First-principles data

Ho(SeO3)F (P21/c) by r²SCAN → field gradient Vzz (Se) -36.3 ×10²¹ V/m², field gradient's asymmetry (Se) 0.20, field gradient Vzz (F) 3.44 ×10²¹ V/m², field gradient's asymmetry (F) 0.58
CaY3 (P-6m2), Hf substituting for Y (next to 12 Y), 1 in 27 by HISS → density of states within about 0.4 eV of the Fermi level 1.212 states/eV per atom
LaV2O6(IO3) (Pbcm), La_V center, Wyckoff site 4c, atomic coordinates 0.47, 0.25, 0 by r2SCAN with HSE06 band edges → unpaired electrons (charge +2) 0.00, unpaired electrons (charge +1) 1, unpaired electrons (charge 0) 0.00, unpaired electrons (charge -2) 0.00
Sc3Ru2Pd (P4/mmm) by r²SCAN → states at the Fermi level 0.41 per eV per atom
Cu2HfO5 (C2/m) by r²SCAN → volume 11.8 Å³ per atom
Si2BAs (I-42d), temp. 300 K by r²SCAN → cubic forces at classical thermal displacements percent of harmonic 13, four phonon percent of heat carrying phonons scattering 4, tunnelling percent of conductivity 0.00
CdSc3Ag2 (P4/mmm) by HSE06 → energy of formation -0.31 eV per atom
rhombohedral barium bismuthate, F_O center, under the most favorable growth conditions for the defect by r2SCAN with HSE06 band edges (remark: further charges may be stable) → formation energy with Fermi level in mid gap 0.62 eV
BiZrO4 (P-1) by r²SCAN → highest polar longitudinal frequency 734 cm-1
Ba3(PO4)2 (R-3m) by r²SCAN → volume 14.7 Å³ per atom [experimental value: volume = 14.64 Å³/atom (diffraction)]
Na3BiO3 (I-43m), holes by r2SCAN with spin–orbit coupling (remark: The holes are so heavy that they may hop rather than move in bands, which the calculation assumes) → Seebeck coefficient at 300 K (doping 1e+18 per cm³) 818 μV/K, Seebeck coefficient at 300 K (doping 1e+19 per cm³) 620 μV/K, Seebeck coefficient at 300 K (doping 1e+20 per cm³) 421 μV/K, Seebeck coefficient at 300 K (doping 1e+21 per cm³) 221 μV/K
Zr3AuC (Cmcm) by MACE-MPA-0 (machine-learned potential) → lowest optical phonon at the zone centre (negative if imaginary) 70.18 cm⁻¹
ordered Hg0.5Zn0.5Te (P3m1) by PET-OMat-S (machine-learned potential) → volume 33.2 Å³ per atom
ordered Ba1.5Sr0.5CaMoO6 (P-4m2) by r²SCAN → density 5.49 g/cm³
Nb2Ru3Pt3 (Pmmm) by r²SCAN → resistivity times mean free path along worst axis 18.4 ×10⁻¹⁶ Ω m²
Ag2CdSiTeS3 (Cm) by r²SCAN (remark: signs depend on the cell's orientation) → Pockels coefficient (r62) -0.63 pm/V, Pockels coefficient (r23) 0.61 pm/V, Pockels coefficient (r33) -0.49 pm/V, Pockels coefficient (r21) 0.26 pm/V
BaAs2 (Pc) by r²SCAN → bulk modulus 29 GPa
full-Heusler Co2ZrGa by r²SCAN → bulk modulus 153 GPa
CoRhIrPt (P4mm) by r²SCAN → field gradient's asymmetry (Co) 0.00
TaMo5 (C2/m) by r²SCAN → unscreened plasma energy of free electrons 7.26 eV, least unscreened plasma energy over polarisations 7.10 eV, lowest plasmon 11.06 eV, plasmonic quality −ε1/ε2 at 633 nm 0.02, sunlight absorbed by an opaque piece 34 %, daylight through a 10 nm film 15 %
PdTeI (P42/mmc) by r2SCAN+rVV10 → reflectance (450 nm) 50 %, reflectance (550 nm) 51 %, reflectance (633 nm) 56 %, reflectance (650 nm) 57 %
CsCl-type TiCo by r²SCAN → largest atomic moment 1.40 μB, magnetisation 0.39 T, size of the spin polarisation at Fermi level 66 %, lead of parallel spins over the best other order 84 meV per magnetic atom
mercurous tungstate (C2/c), temp. 600 K by r2SCAN+rVV10 → lattice thermal conductivity 1.2 W/(m K), isotopically pure lattice thermal conductivity 1.2 W/(m K), lattice thermal conductivity in 100 nm grains 1.1 W/(m K), lattice thermal diffusivity 0.50 mm²/s, isochoric heat capacity 2.42 MJ/(m³ K), heat capacity weighted anharmonic linewidth percent of frequency 6.5
CdZn3Se2Te2 (R3m), (11-20) surface, 8.4 Å film by HSE06 → surface electron affinity 3.53 eV
MgIr3(SO4)6 (R3) by r²SCAN → field gradient Vzz (Mg) -0.55 ×10²¹ V/m², field gradient's asymmetry (Mg) 0.00, quadrupole coupling size (Mg) 2.66 MHz, highest NQR line (Mg) 0.799 MHz
Co2Rh2Ir3 (C2/m) by r²SCAN → mean Bader basin volume (Co) 9.8 Å³, mean Bader basin volume (Rh) 13.5 Å³, mean Bader basin volume (Ir) 15.3 Å³
SrAuScTe3 (P21/m), holes by r2SCAN with spin–orbit coupling (remark: The undoped crystal's own electrons and holes change the coefficient by 10 μV/K or more up to 10¹⁹ per cm³ at 600 K and up to 10¹⁹ at 900 K, and the second set's often at heavier doping and lower temperature too. Those values hang on the gap, and on giving electrons and holes the same relaxation time. r2SCAN usually makes a gap too narrow. HSE06 gives these bands a gap of 0.57 eV) → Seebeck coefficient at 600 K (doping 1e+18 per cm³) 97 μV/K, Seebeck coefficient at 600 K (doping 1e+19 per cm³) 240 μV/K, Seebeck coefficient at 600 K (doping 1e+20 per cm³) 121 μV/K, Seebeck coefficient at 600 K (doping 1e+21 per cm³) 40 μV/K
Sc3NiPt2In3 (P-62m) by PBEsol with spin–orbit coupling → plasma energy 3.5 eV, root mean square Fermi speed 0.35 ×10⁶ m/s, states of both spins at Fermi level 0.73 per eV per atom, electron phonon coupling lambda 0.49, transport electron phonon coupling 0.53, phonon energy below which half of the transport coupling lies 12 meV
CaPdBN (P4/nmm) by r²SCAN → elastic constant (C11) 187 GPa, elastic constant (C12) 93.2 GPa, elastic constant (C13) 88.5 GPa, elastic constant (C33) 247 GPa, elastic constant (C44) 60.5 GPa, elastic constant (C66) 99.4 GPa
langasite-type BTGS, holes by r2SCAN with spin–orbit coupling (remark: The holes are so heavy that they may hop rather than move in bands, which the calculation assumes) → Seebeck coefficient at 300 K (doping 1e+18 per cm³) 706 μV/K, Seebeck coefficient at 300 K (doping 1e+19 per cm³) 508 μV/K, Seebeck coefficient at 300 K (doping 1e+20 per cm³) 310 μV/K, Seebeck coefficient at 300 K (doping 1e+21 per cm³) 118 μV/K
In2AlF9 (P321), holes by r2SCAN with spin–orbit coupling → Seebeck coefficient at 600 K (doping 1e+18 per cm³) 856 μV/K, Seebeck coefficient at 600 K (doping 1e+19 per cm³) 657 μV/K, Seebeck coefficient at 600 K (doping 1e+20 per cm³) 459 μV/K, Seebeck coefficient at 600 K (doping 1e+21 per cm³) 260 μV/K
Zn0.5Cd0.5Se0.75Te0.25/Hg0.25Zn0.5625Cd0.1875Se (substrate: InP(001)) by HSE06 with spin–orbit coupling → electron barrier from the first layer into the second -0.397 eV, hole barrier from the first layer into the second 0.236 eV, computed first layer's gap 1.446 eV, computed second layer's gap 1.285 eV